Calculated properties

Compound; Symmetry; System; Functional; Remark; Result; expt.
molybdenum indium oxide (Mo3InO9); P6mm, no. 183; +3.6% uniaxial strain parallel to [0001]; vdW-DF-cx; -; "average DOS within approximately ±0.4 eV of the Fermi level 0.323 states/eV per atom; spin polarization near the Fermi level 10.35 %; highest spin magnetic moment among all atomic sites 0.148 μB"; -
AuOF; R-3; at 600 K; r2SCAN; -; "median mean free path of heat-carrying phonons 26 nm; κ-weighted median phonon speed 2.1 km/s; median τ_ph (heat carriers) 10 ps"; -
BaPbTa15O32; R3; -; PBEsol; -; "average DOS within approximately ±0.4 eV of the Fermi level 0.186 states/eV per atom; ω_max(Γ) of the simulation cell 885.7 1/cm"; -
potassium silver protactinium telluride (KAgPaTe3); Cmcm, no. 63; -; HSE06; -; theoretical energy band gap 1.9 eV; -
hafnium tungsten titanium oxide (HfWTi2O8); C2, no. 5; neutral Hf on the Ti site (Hf_Ti), simulation box of 36 atoms; HSE06; doubtful: the cells may be in different spin or electronic states, so their differences needn't come from the stated change; "average DOS within approximately ±0.4 eV of the Fermi level 0.058 states/eV per atom; spin polarization near the Fermi level 87.97 %; highest spin magnetic moment among all atomic sites 0.879 μB"; -
Zr5TiCo6 intermetallic; C2/m, no. 12; -; r2SCAN; -; bulk modulus B_0 136 GPa; -
platinum hafnium silicide (Pt2HfSi); Cmcm, no. 63; -; r2SCAN; -; "absorptive part of the interband relative permittivity at 3 eV 17; absorptive part of the interband relative permittivity at 5 eV 11"; -
silver lithium titanium sulfide (Ag2Li2TiS4); I-42m, no. 121; -; HSE06; -; theoretical energy band gap 2.8 eV; -
strontium copper oxide (SrCu2O2); I41/amd, no. 141; -; r2SCAN; -; "m_e* (DOS) 0.45 m0; effective density of states in the conduction band at 300 K 7.6e+18 cm^-3; ΔE to next CB 0.01 eV; effective hole mass 1.8 m0; hole density-of-states effective mass 3.4 m0; hole effective density of states (Nv) at 300 K 1.6e+20 cm^-3"; -
non-crystalline ZnInGaSiOx (Zn:In:Ga:Si = 69:20:6:5); -; -; r²SCAN+rVV10; "a learned potential made the glass; this method failed its lab check; its conductivities tend to be low"; "Allen-Feldman thermal conductivity at 100 K 0.453 W/m-K; Allen-Feldman thermal conductivity at 150 K 0.572 W/m-K; Allen-Feldman thermal conductivity at 200 K 0.650 W/m-K; Allen-Feldman thermal conductivity at 250 K 0.702 W/m-K; Allen-Feldman thermal conductivity at 400 K 0.780 W/m-K; Allen-Feldman thermal conductivity at 500 K 0.803 W/m-K"; -
PoSc; R-3m, no. 166; -; r2SCAN; -; average volume per atom 28 Å³/atom; PoSc (P63/mmc): volume 26.50 Å³/atom (diffraction)
lanthanum tin chloride (La5Sn3Cl); P63/mcm, no. 193; -; r2SCAN; -; "5p-projected electron count per Sn site in the occupied bands 3.0; normalized first moment of the occupied Sn 5p projected density of states about E_F -1.53 eV; 3p-projected electron count per Cl site in the occupied bands 5.3; normalized first moment of the occupied Cl 3p projected density of states about E_F -6.56 eV"; -